Calculated properties

AlCu (P4/mmm) by PBEsol => average volume per atom 13.0 Å³/atom; vs observed: AlCu (C2/m): volume = 14.03 Å³/atom (diffraction)
orthorhombic TiTaAl$_{4}$ (Amm2, No. 38), (010) slab, 7.8 Å thin film by PBE => electronic density of states near the Fermi level (within about 0.2 eV) 0.506 states/eV per atom
cubic Fe$_{4}$RuRh$_{3}$ (Im$\bar{3}$m, No. 229) by r²SCAN => ρ 9.79 g/cm^3, atomization energy per atom 5.34 eV/atom, total density of states (TDOS) at E$_{F}$ 0.39 per eV per atom
trigonal Y$_{2}$BiI$_{2}$ (P$\bar{3}$m1, No. 164) by r2SCAN+rVV10, for the best-conducting or the mean polarisation => ħω at interband Im ε = 1 (best-conducting or mean polarization) 1.25 eV, E$_{pl}$ of the lowest plasmon mode (best-conducting or average polarization) 1.19 eV
hexagonal Cs$_{2}$K$_{3}$AgAs$_{2}$ (P6$_{3}$/mmc, No. 194) by r2SCAN+rVV10 => ρ 3.54 g/cm^3, atomization energy per atom 2.18 eV/atom
orthorhombic CsLi$_{2}$FeF$_{6}$ (Imm2, No. 44) by HSE06 => band gap narrowing due to parallel spin alignment (HSE06) 0.14 eV, E$_{g}$ (HSE06, FM) 5.33 eV
zinc-blende ZnO, (110) slab, 11.3 Å thin film by LDA (remark: doubtful: it includes the strain energy of another functional's geometry) => surface energy per unit area 1.18 J/m2
tetragonal RbCuCl$_{3}$ (rubidium copper trichloride) (P4/mbm, No. 127) by r²SCAN => ρ 3.46 g/cm^3, formation energy with respect to competing phases -12 meV atom⁻¹, atomization energy per atom 3.09 eV/atom
triclinic Ac$_{6}$O$_{8}$(O$_{2}$) (P$\bar{1}$, No. 2) by r²SCAN => average volume per atom 18.6 Å³/atom
trigonal WMoAl$_{10}$ (P312, No. 149), external pressure of 8 GPa by PW91 => computed bandgap 0.00 eV
trigonal TaV$_{2}$CN$_{2}$ (P3m1, No. 156) by PET-MAD-S 1.6 (machine-learned potential) => lowest ω$_{opt}$(Γ) (< 0 if imaginary) 157.8 cm⁻¹
3C-AlGaN$_{2}$ (thickness 7 µm, doping 1e16 cm⁻³) by VASP (PBE) => electrical breakdown voltage 1280 V, common logarithm of the tunnelling current at the onset of breakdown -5.66 A/cm², field required for an electron-initiated impact ionization coefficient of 10⁴/cm 3.42 MV/cm, electron drift velocity v$_{n}$ at electrical breakdown 1.03 10⁷ cm/s, E$_{th}$ for impact ionization by holes 3.81 eV
monoclinic H$_{6}$Si$_{5}$O$_{7}$ (C2, No. 5) by PBE => total magnetic moment per atom 0.00 μB per atom
NaZnP (Pnma) by evGW0 from PBE => minimum direct band gap (evGW0) 1.88 eV
B1 scandium phosphide by PBEsol => electron-phonon resistivity at 300 K 12.1 μΩ cm
EuIrC2 (Amm2) by r²SCAN => ρ 10.37 g/cm^3, formation energy with respect to competing phases 82 meV atom⁻¹, atomization energy per atom 6.36 eV/atom, total density of states (TDOS) at E$_{F}$ 0.57 per eV per atom